When cubic Laves phase erbium dialuminide is calculated with r2SCAN, the C11 is 196 GPa, the C12 is 36.0 GPa and the C44 is 64.1 GPa.
When Rb3Tl3CoF8 in R-3m is calculated with r2SCAN+U, the Co–F nearest-neighbor distance is 2.09 angstrom, the Rb–F nearest-neighbor distance is 2.73 angstrom and the Tl–F nearest-neighbor distance is 2.73 angstrom.
We ran r2SCAN with HSE06 band edges on the C49-TiSi2/Si(110) contact, with interfacial Te (remark: this method failed its lab check) and found that its Schottky barrier to the conduction band is 0.21 eV and its Schottky barrier to the valence band is 0.91 eV.
When Rb4Al2S5 in Pna21 is calculated with r2SCAN+rVV10 and r2SCAN, the C11 is 40.5 GPa, the C12 is 18.5 GPa, the C13 is 15.3 GPa, the C22 is 41.5 GPa, the C23 is 17.6 GPa and the C33 is 52.3 GPa.
We ran WC on V substituting for Ti in L12 TiPd3 in Pm-3m (1 in 8) and found that its spin polarization around the Fermi energy is 30.35 % and its maximum atom-resolved spin moment is 1.746 Bohr magnetons.
When rhombohedral ordered Na0.5Li0.5PbBr3 in R3, No. 146 is calculated with r2SCAN+rVV10, the electron occupation of the 6s subshell per lead atom is 2.0, the VBM-referenced center of mass of the occupied Pb 6s partial DOS is -6.48 eV, the electron occupation of the 6p subshell per lead atom is 1.4, the electron occupation of the 4p subshell per bromine atom is 5.5 and the VBM-referenced center of mass of the occupied Br 4p partial DOS is -1.66 eV.
We ran r2SCAN on rhombohedral Cu2ZnO4 in R3m, No. 160 (calculated at 300 K) and found that its a-axis lattice thermal conductivity of a single 100 nm grain is 8.7 W/(m·K), its lattice thermal conductivity along the b axis within a single 100 nm grain is 8.7 W/(m·K) and its lattice thermal conductivity along the c axis within a single 100 nm grain is 7.9 W/(m·K).
We ran r2SCAN on the Zr2Cu/3C-SiC(100) contact and found that its interfacial energy is 1.17 J/m2.
We ran G0W0 from r2SCAN on LiF in Fm-3m (on the r2SCAN structure) and found that its calculated VBM–CBM gap is 14.83 eV. In the lab, it shows an optical gap of 12.61 eV (at an unstated temperature).
When trigonal In2AlN2Sb in P3m1, No. 156 is calculated with HSE06, the calculated VBM–CBM gap is 0.00 eV.
We ran r2SCAN with HSE06 band edges on the point defect Ru(i) in t-zirconium oxide (in the growth regime where the defect forms most readily) (remark: further charges may be stable) and found that its formation energy (charge +4, Fermi level at VBM) is -6.31 eV, its formation energy (charge +3, Fermi level at VBM) is -4.62 eV, its formation energy (charge +2, Fermi level at VBM) is -2.35 eV and its formation energy (charge +1, Fermi level at VBM) is 2.00 eV.
We ran r2SCAN on a (010)-oriented orthorhombic In5P3Te3 surface in Pmm2, No. 25 (remark: on the InTe side of (010), next to In) and found that its energy barrier for H2 dissociation from the molecularly adsorbed state (r²SCAN) is 0.58 eV, its energy barrier for dissociating gaseous H2 on the surface (r²SCAN) is 0.513 eV, its r2SCAN energy of H2 fragments coadsorbed on neighboring sites is -0.53 eV and its H2 dissociation TS energy (r2SCAN) is 0.51 eV.